Calculated properties

Compound, Space group, Functional, Maximum phonon frequency at Γ from a machine-learned interatomic potential (no NAC) [cm-1], "Lowest vibrational wavenumber among modes that double the unit cell (machine-learned force field, negative when imaginary) [cm-1]", Upper limit of the phonon spectrum predicted by an ML potential [cm-1], Mean phonon frequency ⟨ω⟩ (MLIP) [cm-1], Upper edge divided by lower edge of the lowest-frequency gap in the phonon spectrum computed with a machine-learning force field (1 without a gap), MLIP zero-point energy E_ZPE [meV/atom], experimental value
CaSO₄, "P2₁/c, No. 14", "a learned potential, harmonic, on a structure that the potential relaxed and DFT didn't", 1219, 27, 1267, 495, 1.15, 92.1, CaSO4 (Cmcm): highest zone-centre phonon 1160 cm⁻¹ (Raman)